DFT results

CNb3 (P63/mmc) was studied in a learned potential, on a structure that the potential relaxed and DFT didn't, where its equilibrium volume V0 from ML force field relaxation only (no DFT relaxation) equals 15.15 Å^3/atom, its MLIP formation energy (MLIP-relaxed structure, no DFT relaxation) equals -0.309 eV/atom and its MLIP energy above competing phases (MLIP-relaxed structure, no DFT relaxation) equals 148 meV/atom.

Within a learned potential, on a structure that the potential relaxed and DFT didn't, BeLaMgSi (Cmmm) is found to have an equilibrium volume V0 from ML force field relaxation only (no DFT relaxation) of 20.73 Å^3/atom, a MLIP formation energy (MLIP-relaxed structure, no DFT relaxation) of -0.309 eV/atom and a MLIP energy above competing phases (MLIP-relaxed structure, no DFT relaxation) of 158 meV/atom.

Within a learned potential, on a structure that the potential relaxed and DFT didn't, Li2PPt (F-43m) is found to have an equilibrium volume V0 from ML force field relaxation only (no DFT relaxation) of 12.23 Å^3/atom, a MLIP formation energy (MLIP-relaxed structure, no DFT relaxation) of -0.651 eV/atom and a MLIP energy above competing phases (MLIP-relaxed structure, no DFT relaxation) of 81 meV/atom.

Sr2CaNi8Pd (R-3m) was studied in a learned potential, on a structure that the potential relaxed and DFT didn't, where its equilibrium volume V0 from ML force field relaxation only (no DFT relaxation) equals 15.62 Å^3/atom, its MLIP formation energy (MLIP-relaxed structure, no DFT relaxation) equals -0.112 eV/atom and its MLIP energy above competing phases (MLIP-relaxed structure, no DFT relaxation) equals 43 meV/atom.

Within a learned potential, on a structure that the potential relaxed and DFT didn't, TlHf2ZrS6 (P-62m) is found to have an equilibrium volume V0 from ML force field relaxation only (no DFT relaxation) of 24.01 Å^3/atom, a MLIP formation energy (MLIP-relaxed structure, no DFT relaxation) of -1.584 eV/atom and a MLIP energy above competing phases (MLIP-relaxed structure, no DFT relaxation) of 31 meV/atom.

CsW2As2 (I4/mmm) was studied in a learned potential, on a structure that the potential relaxed and DFT didn't, where its equilibrium volume V0 from ML force field relaxation only (no DFT relaxation) equals 23.83 Å^3/atom, its MLIP formation energy (MLIP-relaxed structure, no DFT relaxation) equals -0.175 eV/atom and its MLIP energy above competing phases (MLIP-relaxed structure, no DFT relaxation) equals 106 meV/atom.

Within a learned potential, on a structure that the potential relaxed and DFT didn't, Al2Be2Pt3Si2 (I-4m2) is found to have an equilibrium volume V0 from ML force field relaxation only (no DFT relaxation) of 15.00 Å^3/atom, a MLIP formation energy (MLIP-relaxed structure, no DFT relaxation) of -0.587 eV/atom and a MLIP energy above competing phases (MLIP-relaxed structure, no DFT relaxation) of 119 meV/atom.

LaNaO4V (I4mm) was studied in a learned potential, on a structure that the potential relaxed and DFT didn't, where its equilibrium volume V0 from ML force field relaxation only (no DFT relaxation) equals 12.58 Å^3/atom, its MLIP formation energy (MLIP-relaxed structure, no DFT relaxation) equals -2.904 eV/atom and its MLIP energy above competing phases (MLIP-relaxed structure, no DFT relaxation) equals 65 meV/atom.

Within a learned potential, on a structure that the potential relaxed and DFT didn't, KRbS3Tl4 (Cm) is found to have an equilibrium volume V0 from ML force field relaxation only (no DFT relaxation) of 30.52 Å^3/atom, a MLIP formation energy (MLIP-relaxed structure, no DFT relaxation) of -0.630 eV/atom and a MLIP energy above competing phases (MLIP-relaxed structure, no DFT relaxation) of 21 meV/atom.

Within a learned potential, on a structure that the potential relaxed and DFT didn't, Al4Ga2Mg3 (P-62m) is found to have an equilibrium volume V0 from ML force field relaxation only (no DFT relaxation) of 18.79 Å^3/atom, a MLIP formation energy (MLIP-relaxed structure, no DFT relaxation) of -0.059 eV/atom and a MLIP energy above competing phases (MLIP-relaxed structure, no DFT relaxation) of 18 meV/atom.

Within a learned potential, on a structure that the potential relaxed and DFT didn't, LiTcGe2 (Fm-3m) is found to have an equilibrium volume V0 from ML force field relaxation only (no DFT relaxation) of 14.12 Å^3/atom, a MLIP formation energy (MLIP-relaxed structure, no DFT relaxation) of -0.037 eV/atom and a MLIP energy above competing phases (MLIP-relaxed structure, no DFT relaxation) of 278 meV/atom.

Within a learned potential, on a structure that the potential relaxed and DFT didn't, Co3Nb2Sn2 (P-4m2) is found to have an equilibrium volume V0 from ML force field relaxation only (no DFT relaxation) of 15.69 Å^3/atom, a MLIP formation energy (MLIP-relaxed structure, no DFT relaxation) of -0.196 eV/atom and a MLIP energy above competing phases (MLIP-relaxed structure, no DFT relaxation) of 102 meV/atom.

TiSiB (Cmcm) was studied in a learned potential, on a structure that the potential relaxed and DFT didn't, where its equilibrium volume V0 from ML force field relaxation only (no DFT relaxation) equals 11.04 Å^3/atom, its MLIP formation energy (MLIP-relaxed structure, no DFT relaxation) equals -0.618 eV/atom and its MLIP energy above competing phases (MLIP-relaxed structure, no DFT relaxation) equals 155 meV/atom.

Within a learned potential, on a structure that the potential relaxed and DFT didn't, CSn2Zr3 (P4132) is found to have an equilibrium volume V0 from ML force field relaxation only (no DFT relaxation) of 18.44 Å^3/atom, a MLIP formation energy (MLIP-relaxed structure, no DFT relaxation) of -0.573 eV/atom and a MLIP energy above competing phases (MLIP-relaxed structure, no DFT relaxation) of 270 meV/atom.

Within a learned potential, on a structure that the potential relaxed and DFT didn't, Ba2BiSn4Tl (R-3m) is found to have an equilibrium volume V0 from ML force field relaxation only (no DFT relaxation) of 32.64 Å^3/atom, a MLIP formation energy (MLIP-relaxed structure, no DFT relaxation) of -0.504 eV/atom and a MLIP energy above competing phases (MLIP-relaxed structure, no DFT relaxation) of 42 meV/atom.

When Li2O2 (P63/mmc) is measured, the formation enthalpy is -152.65 kcal/mol. When LiO (P63/mmc) is measured, the volume is 8.37 Å³/atom (diffraction). Within a learned potential, on a structure that the potential relaxed and DFT didn't, lithium peroxide (LiO) (P21/c) is found to have an equilibrium volume V0 from ML force field relaxation only (no DFT relaxation) of 8.65 Å^3/atom, a MLIP formation energy (MLIP-relaxed structure, no DFT relaxation) of -1.612 eV/atom and a MLIP energy above competing phases (MLIP-relaxed structure, no DFT relaxation) of 32 meV/atom.